| Compound | Symmetry | System | measured | Method | Theoretical band gap [eV] |
|---|---|---|---|---|---|
| CMg2NTi4 | P-3m1, No. 164 | with the lattice vectors of Mg2Zr4CN | - | r²SCAN-L | 0.00 |
| WCl6 | R-3 | - | - | r²SCAN0 | 3.66 |
| N4Nb3Re2 | P63/mmc, No. 194 | - | - | r²SCAN | 0.00 |
| O12OsTl2U3 | Cm, No. 8 | - | - | r²SCAN | 0.00 |
| CoPd11Ti4 | Amm2, No. 38 | - | - | GGA-PBEsol | 0.00 |
| TaWMo | Fmm2 | (100) surface, 4.8 Å film | - | GGA-PBEsol | 0.00 |
| S3SeVZr | Cm, No. 8 | - | - | optPBE-vdW | 0.00 |
| K2RaBr6 | P-1 | - | - | HSE06 | 3.05 |
| CdCo | P6/mmm, No. 191 | spin-parallel state | - | GGA-PBEsol | 0.00 |
| In2Pd8S | Immm, No. 71 | - | - | HSE06 | 0.00 |
| BT2 (BaTi2O5) | Pnma, No. 62 | (100) biaxial strain, ε = +1.5% | unstrained BaTi2O5 (C2): band gap 3.4 eV (single crystal, optical absorption edge) | B3PW91 | 4.66 |
| Al4CuIr3 | P4/mmm, No. 123 | - | - | HSE06 | 0.00 |